Crystal  Space group  System  Functional  Remark  Result  experiment
triclinic Cd(CH4N2S)2(SCN)2·2H2O  P-1  point defect V_O, in equilibrium with the phases into which the crystal would decompose  r²SCAN+rVV10 with HSE06 band edges  further charges may be stable  defect formation energy ΔH_D,q (q = +2, E_F = E_V) -0.14 eV; defect formation energy ΔH_D,q (q = +1, E_F = E_V) 1.37 eV; defect formation energy ΔH_D,q (q = 0, E_F = E_V) 1.11 eV  -
cubic MnCu7  Fm-3m  -  r2SCAN  -  average linear coefficient of thermal expansion (CTE) at 1000 K 16.4 ×10⁻⁶ K⁻¹  -
Ru2FeSi  P4/mmm  -  r2SCAN  -  shear modulus 143 GPa; tensile modulus 363 GPa; Poisson's ratio (μ) 0.27; ρ 9.42 g/cm3; inverse volume compressibility 265 GPa; universal anisotropic index 0.02  -
rhombohedral Hf2VC2  R-3m  -  MS1  -  density of states N(E) averaged over approximately E_F ± 0.2 eV 0.601 states/eV per atom  -
orthorhombic ZrPd5Au6  Immm  -  r2SCAN  -  average Bader volume of Zr 12.2 Å3; average Bader volume of Pd 15.7 Å3; average Bader volume of Au 18.0 Å3  -
tetragonal Cu4Au3Al4  I4/mmm  -  r2SCAN  -  Cu 3d projected DOS at the Fermi level (states/eV per Cu atom) 0.052; Au 5d projected DOS at the Fermi level (states/eV per Au atom) 0.053; Al 3p projected DOS at the Fermi level (states/eV per Al atom) 0.22  -
orthorhombic CaAg2Al  Pnma  -  r2SCAN  -  ρ 5.58 g/cm3; E_compound − E_competing phases 6 meV atom⁻¹; cohesive energy 3.14 eV per atom; total DOS at the Fermi energy 0.32 per eV per atom  -
rhombohedral Tl2CaMnCl6  R-3  -  r²SCAN+U+rVV10  -  valence-band hole effective mass within the ab plane 16 mₑ  -
ZnMnS2  P3m1  -  r2SCAN  -  magnetic moment 0.00 μ_B/atom  -
Y2Se2S  Immm  at 600 K  r²SCAN+rVV10  -  median speed of heat-carrying phonons along the highest-κ direction 2.0 km s⁻¹; median τ of heat-carrying phonons along the κ_max direction 7.4 ps  -
orthorhombic Zr3SeS5  Pnma  -  a fit to the RPA's screening (on r²SCAN's bands)  -  inverse screening radius 1.26 Å⁻¹  -
monoclinic C3H5N2O4PZn  P21/c  -  r²SCAN+rVV10  -  electron effective mass in a direction tilted 7 degrees from the a axis 2.7 mₑ; electron mass 7° off the ab-plane normal 3.2 mₑ; electron effective mass m_e* along the b direction 4.7 mₑ  -
orthorhombic RuGa2  Fddd  -  LDA  -  theoretical E_g^dir 0.983 eV  -
aurivilliusite (Hg2OI)  -  at 300 K  r²SCAN+rVV10  -  phonon thermal conductivity (κ_ph) 0.73 W/m-K; κ_lat without phonon-isotope scattering 0.73 W/m-K; lattice thermal conductivity including grain-boundary scattering (100 nm grains) 0.68 W/m-K; phonon thermal diffusivity 0.48 mm²/s; isochoric heat capacity Cv 1.52 MJ/(m³ K); anharmonic phonon linewidth as a percentage of phonon frequency (weighted by heat capacity) 5.0  -
double perovskite Sr2CaWO6  P21/c  -  r²SCAN+rVV10  -  volume per atom 13.7 Å^3/atom  volume 13.84 Å³/atom (293 K, diffraction)
TiW2Al6  C222  -  OFR2  -  spectral reflectance at 589 nm 46.27 %; real refractive index (589 nm) 2.570; extinction coefficient k at 589 nm 2.528; real refractive index (193 nm) 1.828; extinction coefficient k at 193 nm 3.251  -